Crystal; Symmetry; System; Theory; Result; measured
ordered Ga0.25Al0.75N; No. 115; -; PET-OMAD-S (machine-learned potential); "lowest optical phonon frequency at Γ (imaginary shown as negative) 177.0 cm^-1; coefficient of linear expansion at 300 K averaged over the three principal axes 3.442 ×10⁻⁶ K⁻¹; Grüneisen coefficient at a temperature of 300 K 0.793; C_p(300 K) 32.18 J/(mol K); S at 298.15 K 24.26 J/(mol K)"; -
Te2TlY; No. 166; -; PET-OMAD-S (machine-learned potential); "lowest optical phonon frequency at Γ (imaginary shown as negative) 45.06 cm^-1; coefficient of linear expansion at 300 K averaged over the three principal axes 19.08 ×10⁻⁶ K⁻¹; CTE perpendicular to c at 300 K 25.96 ×10⁻⁶ K⁻¹; linear expansion coefficient α_∥c at 300 K 5.327 ×10⁻⁶ K⁻¹; Grüneisen coefficient at a temperature of 300 K 1.624; C_p(300 K) 100.72 J/(mol K)"; -
Ti; P6/mmm; -; GGA-PBEsol; "lowest optical phonon frequency at Γ (imaginary shown as negative) 138.1 cm^-1; coefficient of linear expansion at 300 K averaged over the three principal axes 8.444 ×10⁻⁶ K⁻¹; CTE perpendicular to c at 300 K 10.66 ×10⁻⁶ K⁻¹; linear expansion coefficient α_∥c at 300 K 4.014 ×10⁻⁶ K⁻¹; Grüneisen coefficient at a temperature of 300 K 1.248; C_p(300 K) 24.15 J/(mol K)"; "linear thermal expansion coefficient 8.36 10⁻⁶/K (polycrystal, 300 K, X-ray diffraction), linear thermal expansion coefficient 8.44 10⁻⁶/K (polycrystal, in the basal plane, 300 K, X-ray diffraction), linear thermal expansion coefficient 8.25 10⁻⁶/K (polycrystal, along c, 300 K, X-ray diffraction); Ti (P63/mmc): Grüneisen parameter 1.18 (at normal volume (V/V0 = 1)), heat capacity 25 J/(mol K) (at STP)"
ordered Cd0.25Zn0.75Se; No. 8; -; GGA-PBEsol; "lowest optical phonon frequency at Γ (imaginary shown as negative) 39.02 cm^-1; coefficient of linear expansion at 300 K averaged over the three principal axes 5.994 ×10⁻⁶ K⁻¹; Grüneisen coefficient at a temperature of 300 K 0.655; C_p(300 K) 47.74 J/(mol K); S at 298.15 K 76.84 J/(mol K)"; -
FeSi-type SiTc; -; -; PET-OMAD-S (machine-learned potential); "lowest optical phonon frequency at Γ (imaginary shown as negative) 126.5 cm^-1; coefficient of linear expansion at 300 K averaged over the three principal axes 7.024 ×10⁻⁶ K⁻¹; Grüneisen coefficient at a temperature of 300 K 1.762; C_p(300 K) 44.10 J/(mol K); S at 298.15 K 47.94 J/(mol K)"; -
AgLaSb2; No. 129; -; PET-OMAD-S (machine-learned potential); "lowest optical phonon frequency at Γ (imaginary shown as negative) 47.84 cm^-1; coefficient of linear expansion at 300 K averaged over the three principal axes 14.83 ×10⁻⁶ K⁻¹; Grüneisen coefficient at a temperature of 300 K 1.835; C_p(300 K) 100.28 J/(mol K); S at 298.15 K 186.28 J/(mol K)"; linear thermal expansion coefficient 15 10⁻⁶/K (single crystal, 300 K, capacitive dilatometry of Bud'ko et al.)
L12 Al3Lu; -; -; PET-OMAD-S (machine-learned potential); "lowest optical phonon frequency at Γ (imaginary shown as negative) 152.0 cm^-1; coefficient of linear expansion at 300 K averaged over the three principal axes 25.53 ×10⁻⁶ K⁻¹; Grüneisen coefficient at a temperature of 300 K 2.345; C_p(300 K) 96.96 J/(mol K); S at 298.15 K 118.84 J/(mol K)"; -
perovskite potassium zinc trifluoride (KZnF3); No. 221; -; GGA-PBEsol; "lowest optical phonon frequency at Γ (imaginary shown as negative) 120.3 cm^-1; coefficient of linear expansion at 300 K averaged over the three principal axes 14.52 ×10⁻⁶ K⁻¹; Grüneisen coefficient at a temperature of 300 K 1.254; C_p(300 K) 114.80 J/(mol K); S at 298.15 K 151.15 J/(mol K)"; linear thermal expansion coefficient 15 10⁻⁶/K (295 K, X-ray diffraction)
barium fluosilicate (BaSiF6); No. 166; -; GGA-PBEsol; "lowest optical phonon frequency at Γ (imaginary shown as negative) 11.45 cm^-1; coefficient of linear expansion at 300 K averaged over the three principal axes 19.31 ×10⁻⁶ K⁻¹; CTE perpendicular to c at 300 K 15.32 ×10⁻⁶ K⁻¹; linear expansion coefficient α_∥c at 300 K 27.28 ×10⁻⁶ K⁻¹; Grüneisen coefficient at a temperature of 300 K 1.410; C_p(300 K) 159.68 J/(mol K)"; -
AlB2-type vanadium diboride (VB2); -; at a pressure of 15 GPa; GGA-PBE; "lowest optical phonon frequency at Γ (imaginary shown as negative) 507.8 cm^-1; coefficient of linear expansion at 300 K averaged over the three principal axes 4.496 ×10⁻⁶ K⁻¹; CTE perpendicular to c at 300 K 2.776 ×10⁻⁶ K⁻¹; linear expansion coefficient α_∥c at 300 K 7.938 ×10⁻⁶ K⁻¹; Grüneisen coefficient at a temperature of 300 K 1.413; C_p(300 K) 44.01 J/(mol K)"; "VB2 (AlB2 type, P6/mmm) at ambient pressure: linear thermal expansion coefficient 7.5 10⁻⁶/K; VB2 (P6/mmm) at ambient pressure: linear thermal expansion coefficient 7.6 10⁻⁶/K, linear thermal expansion coefficient 4.7 10⁻⁶/K (in the basal plane, 300 K, high-temperature X-ray powder diffraction), heat capacity 46.98 J/(mol K) (298 K)"
merenskyite (palladium ditelluride) (PdTe2); -; -; GGA-PBEsol; "lowest optical phonon frequency at Γ (imaginary shown as negative) 81.06 cm^-1; coefficient of linear expansion at 300 K averaged over the three principal axes 12.49 ×10⁻⁶ K⁻¹; Grüneisen coefficient at a temperature of 300 K 1.485; C_p(300 K) 74.79 J/(mol K); S at 298.15 K 125.04 J/(mol K)"; linear thermal expansion coefficient 12 10⁻⁶/K (Cd(OH)2 (C6) type, along a, 293 to 847 K, high-temperature X-ray diffraction), heat capacity 18.31 cal/(mol K) (298 K), standard entropy 30.25 cal/(mol K) (CdI2 type, 298.15 K, heat capacity calorimetry)
L21 Au2InY; -; -; PET-OMAD-S (machine-learned potential); "lowest optical phonon frequency at Γ (imaginary shown as negative) 69.06 cm^-1; coefficient of linear expansion at 300 K averaged over the three principal axes 16.99 ×10⁻⁶ K⁻¹; Grüneisen coefficient at a temperature of 300 K 2.555; C_p(300 K) 101.64 J/(mol K); S at 298.15 K 196.64 J/(mol K)"; -